LaMg4Ni2 (No. 136); r2SCAN+DMFT at 600 K with a fixed double counting; magnetic ions' share of the states at the poorer edge of the gap by DMFT, taken as 0 if there is no gap or a wide band sets it 0.00 %; electronic heat capacity coefficient by DMFT 8.61 mJ/(mol K²)
Nb2CoB2 (No. 71); PBEsol+DMFT at 600 K with a fixed double counting; magnetic ions' share of the states at the poorer edge of the gap by DMFT, taken as 0 if there is no gap or a wide band sets it 0.00 %; electronic heat capacity coefficient by DMFT 10.15 mJ/(mol K²)
MnTiN (P4/nmm), double counting: fixed, bands: r2scan, kelvin: 600; r2SCAN+DMFT at 600 K with a fixed double counting; magnetic ions' share of the states at the poorer edge of the gap by DMFT, taken as 0 if there is no gap or a wide band sets it 0.00 %; electronic heat capacity coefficient by DMFT 9.9 mJ/(mol K²)
Sr2RhO4 (No. 139); PBEsol+DMFT at 600 K; magnetic ions' share of the states at the poorer edge of the gap by DMFT, taken as 0 if there is no gap or a wide band sets it 0.00 %; electronic heat capacity coefficient by DMFT 18.13 mJ/(mol K²); vs measured: Sr2RhO4 (I41/acd): Sommerfeld coefficient 17.71 mJ/(mol K²) (from 1.5 to 7 K, from the heat capacity, on a single crystal)
Fe7CoB16 (No. 6), double counting: fixed, bands: r2scan, kelvin: 600; r2SCAN+DMFT at 600 K with a fixed double counting; magnetic ions' share of the states at the poorer edge of the gap by DMFT, taken as 0 if there is no gap or a wide band sets it 0.00 %; electronic heat capacity coefficient by DMFT 22 mJ/(mol K²)
Ti5NbC3 (No. 12); r2SCAN+DMFT at 600 K with a fixed double counting; magnetic ions' share of the states at the poorer edge of the gap by DMFT, taken as 0 if there is no gap or a wide band sets it 0.00 %; electronic heat capacity coefficient by DMFT 13.23 mJ/(mol K²)
FeSiB (No. 63), double counting: fixed, bands: pbesol, kelvin: 600; PBEsol+DMFT at 600 K with a fixed double counting; magnetic ions' share of the states at the poorer edge of the gap by DMFT, taken as 0 if there is no gap or a wide band sets it 0.00 %; electronic heat capacity coefficient by DMFT 11.88 mJ/(mol K²)
ScNbSi (No. 62), double counting: fixed, bands: r2scan, kelvin: 600; r2SCAN+DMFT at 600 K with a fixed double counting; magnetic ions' share of the states at the poorer edge of the gap by DMFT, taken as 0 if there is no gap or a wide band sets it 0.00 %; electronic heat capacity coefficient by DMFT 9.03 mJ/(mol K²)
FeNiSb4 (No. 14), double counting: fixed, bands: r2scan, kelvin: 600; r2SCAN+DMFT at 600 K with a fixed double counting; magnetic ions' share of the states at the poorer edge of the gap by DMFT, taken as 0 if there is no gap or a wide band sets it 0.00 %; electronic heat capacity coefficient by DMFT 3.30 mJ/(mol K²)
V6InGa (P4/mmm), double counting: fixed, bands: pbesol, kelvin: 600; PBEsol+DMFT at 600 K with a fixed double counting; magnetic ions' share of the states at the poorer edge of the gap by DMFT, taken as 0 if there is no gap or a wide band sets it 0.00 %; electronic heat capacity coefficient by DMFT 23.2 mJ/(mol K²)
Ti8Nb (C2/m), double counting: fixed, bands: pbesol, kelvin: 600; PBEsol+DMFT at 600 K with a fixed double counting; magnetic ions' share of the states at the poorer edge of the gap by DMFT, taken as 0 if there is no gap or a wide band sets it 0.00 %; electronic heat capacity coefficient by DMFT 32.58 mJ/(mol K²)
Nb3In2C (P4132); PBEsol+DMFT at 600 K with a fixed double counting; magnetic ions' share of the states at the poorer edge of the gap by DMFT, taken as 0 if there is no gap or a wide band sets it 0.00 %; electronic heat capacity coefficient by DMFT 4.56 mJ/(mol K²)